Computed values

* B3 AgBr: rSCAN volume 30.6 Å³/atom; vs observed: AgBr (Fm-3m): volume 24.04 Å³/atom (diffraction)
* rhombohedral YInS3 (space group R-3, no. 148): r²SCAN+rVV10 volume 23.6 Å³/atom
* cubic Sr7Tl6Br2 (space group Fm-3m, no. 225): r²SCAN+rVV10 volume 35.4 Å³/atom
* chalcopyrite LiInTe2 (space group I-42d, no. 122): DFT (PBE) volume 33.9 Å³/atom
* monoclinic ZrSn2F8 (space group C2/m, no. 12): r²SCAN+rVV10 volume 16.7 Å³/atom
* w-InN, +1% uniaxial strain along [0001]: GFN1-xTB (tight binding) volume 17.5 Å³/atom; vs observed: unstrained InN (P63mc): volume 15.39 Å³/atom (diffraction)
* orthorhombic IrCuB (space group Fddd, no. 70): DFT (PBE) volume 12.3 Å³/atom; vs observed: IrCuB (Fdd2): volume 11.74 Å³/atom (diffraction)
* hexagonal Zr3Cu4Si2 (space group P-62m, no. 189): DFT (PBE) volume 15.6 Å³/atom; vs observed: volume 15.55 Å³/atom (diffraction)
* hexagonal UNiAs (space group P6_3/mmc, no. 194): DFT (r2SCAN) volume 18.6 Å³/atom
* cubic MgAgSb (space group F-43m, no. 216), at 6 GPa: DFT (PBEsol) volume 21.0 Å³/atom; vs observed: MgAgSb (I-4c2) at ambient pressure: volume 22.27 Å³/atom (diffraction)
* tetragonal TaP (space group I4_1md, no. 109), at 8 GPa: DFT (PBE) volume 15.3 Å³/atom
* hexagonal diamond Si, +2.4% uniaxial strain along [1-100]: modified Tersoff (force field) volume 20.3 Å³/atom; vs observed: unstrained Si (Fd-3m): volume 20.02 Å³/atom (298 K, diffraction)